Calculated properties

Compound  Space group  System  Method  Remark  Result  expt.
N3 Na1  P-6m2  -  HSE06  -  computed band gap 4.63 eV  -
F6 Ge1 Zn1  Pnn2  -  DD-RSH-CAM with spin-orbit coupling  -  computed band gap 12.50 eV  -
In1 N5 Sc2 Y2  R3m  biaxially strained by -4.5% in the (11-20) plane  PBE  -  computed band gap 0.51 eV  -
Ba1 Bi1 F6  Cmme  -  r²SCAN  -  density 5.93 g/cm³; cohesive energy 4.17 eV/atom; states at Fermi level 0.304 per eV per atom  -
SrIF  P4/nmm  -  r²SCAN  -  shear modulus 13 GPa; Young's modulus 31 GPa  -
Na1 Pd1  P-6m2  -  r²SCAN  -  density 6.27 g/cm³; cohesive energy 2.65 eV/atom; states at Fermi level 0.297 per eV per atom  -
Al1 Ba1 H1 Si1  Cm  -  HSE06@PBE  -  computed band gap 1.11 eV  -
Be1 Mn2 Ti2 Zn1  C2/m  double counting: fixed, kelvin: 600  PBEsol+DMFT at 600 K with a fixed double counting  -  magnetic ions' share of the states at the poorer edge of the gap by DMFT, taken as 0 if there is no gap or a wide band sets it 0.0 %  -
F2 Mn2 O1  Pna2_1  -  r2SCAN+U  -  largest altermagnetic splitting 0.09 eV; mean altermagnetic splitting 0.015 eV; lead of the best altermagnetic order over the best other 5.8 meV per magnetic atom  -
Nb1 Ni1 Te6 Zr2  P-1  -  r²SCAN  -  energy above competing phases 41 meV/atom; states at Fermi level 0.37 per eV per atom  -
Cd1 Mg1 Se4 Zn2  P-42m  -  SCAN  -  hole mass (harmonic mean over directions) 0.330 m_e  -
Cl4 Mn1 Sr1  I4_1/a  u: 5.7, double counting: following, kelvin: 600  PBEsol+DMFT at 600 K with U = 5.7 eV, paramagnetic  -  paramagnet's gap by DMFT 5.6 eV; paramagnet's largest lasting local moment along one axis by DMFT 4.9 μB; largest instantaneous local moment along one axis by DMFT 4.87 μB  -
cubic BAs  F-43m  +3.6% uniaxial strain along [111], other dimensions held  GFN1-xTB (tight binding)  -  energy relative to the unstrained cell 17.74 meV/atom; uniaxial stress, positive in tension 11.63 GPa  -
Cl2 Ge1 K1 La2  P-3m1  -  r2SCAN+rVV10  -  spin polarisation of the current, negative for the minority spin 0.0 %; root-mean-square Fermi velocity 5.54 10⁵ m/s; lowest plasma frequency of any direction 0.60 eV; resistivity times mean free path 36.1 10⁻¹⁶ Ω m²; resistivity times mean free path, along the best axis 24.4 10⁻¹⁶ Ω m²; resistivity times mean free path, along the worst axis 753.8 10⁻¹⁶ Ω m²  -
B1 SrS  -  -  GW (G₀W₀@PBE)  -  computed band gap 3.95 eV  band gap 4.1 eV (298 K)
Ag2 Na1 Sb1  Fm-3m  -  SevenNet-l3i5 (machine-learned potential)  -  lowest optical phonon at the zone centre (negative if imaginary) 35.49 cm⁻¹  -
Cu1 Li2 Sb1  P6_3/mmc  -  PBEsol  -  bulk modulus 47 GPa  -
BaSi  Cmcm  -  optB88-vdW  -  volume 31.6 Å³/atom  volume 30.97 Å³/atom (diffraction)
Bi5 Hf3 K1  R3m  -  r2SCAN+rVV10  -  net moment 0.00 μB/atom  -
Cu1 F6 Fe1  P2_1/c  -  r²SCAN  -  net moment 0.38 μB/atom  -
Cs2TaNF4  P4mm  -  r2SCAN+rVV10  -  energy of formation -2.81 eV/atom  -
Cd1 Mg1 S1 Se1  P3m1  biaxially strained by +1% in the (11-20) plane  PBE  -  hole mass (harmonic mean over directions) 0.427 m_e; energy relative to the unstrained cell 1.053 meV/atom; mean in-plane stress, positive in tension 0.735 GPa  -
NaGdAu2Ge2  P-3m1  -  PBE  -  density 9.16 g/cm³; energy above competing phases 66 meV/atom; cohesive energy 3.57 eV/atom; states at Fermi level 0.40 per eV per atom  -
KNO3-III  -  4 GPa  PBEsol  without LO-TO splitting  top optical phonon 1373 cm-1  -
Ba2Ge  Pnma  -  HSE06  -  computed band gap 0.32 eV  -
Cs2 P3  Fmmm  -  r²SCAN  -  density-of-states mass of the electrons 0.844 mₑ; electron mass in the lightest direction 0.37 mₑ; electron mass in the heaviest direction 2.02 mₑ; electrons' distance to the next band at their edge 0.54 eV; density-of-states mass of the holes 1.066 mₑ; hole mass in the lightest direction 0.62 mₑ  -
GdZnSi  P63/mmc  -  PBE  -  computed band gap 0.00 eV  -
Ba2 Po5 Te1  P4/mmm  -  r²SCAN  -  net moment 0.00 μB/atom  -
stannite-type CuZn2GaS4  -  temperature: 300  Boltzmann equation in r2SCAN  -  mean lattice thermal conductivity in r2SCAN at 300 K 16.2 W/(m K); lattice thermal conductivity in its worst direction at 300 K by the Boltzmann equation in r2SCAN 15.87 W/(m K); ratio of the best direction's lattice thermal conductivity to the worst's at 300 K by the Boltzmann equation in r2SCAN 1.06; mean width of the phonons, as a share of their frequency, at 300 K by the Boltzmann equation in r2SCAN 2.3 %; share of the lattice thermal conductivity that is tunnelling between modes at 300 K by the Boltzmann equation in r2SCAN 1 %  -
MgSn5O6  Cm  sheet, 1 layer  PBE+D3(BJ)  -  cleavage energy 0.50 J/m2  -
Mn1 Ni1 Si2 Sr2  P4/nmm  -  r²SCAN  -  density 4.28 g/cm³; cohesive energy 3.93 eV/atom; states at Fermi level 0.45 per eV per atom  -
β-AgBiSe2  -  -  r2SCAN+rVV10  -  lowest optical vibration 66 cm⁻¹; highest vibration at Γ, with the longitudinal shift 163 cm⁻¹; frequency of Ag in step with its own copies 69 cm⁻¹  -